First-principles data

MgO (magnesium oxide), Na_Mg-Li_Mg complex by HSE → association energy ((Li_Mg-Na_Mg)⁰ from Li_Mg⁰ + Na_Mg⁰, positive if bound) 0.51 eV, association energy ((Li_Mg-Na_Mg)⁻ from Li_Mg⁰ + Na_Mg⁻, positive if bound) 0.20 eV, association energy ((Li_Mg-Na_Mg)²⁻ from Li_Mg⁻ + Na_Mg⁻, positive if bound) -0.46 eV
C₄H₁₂Cl₂CoN₂₀ (space group P4nc), under 4 GPa pressure by HSE → V/N 9.0 Å³/atom; vs experiment: C4H12Cl2CoN20 (P4nc) at ambient pressure: volume = 10.23 Å³/atom (153 K, diffraction)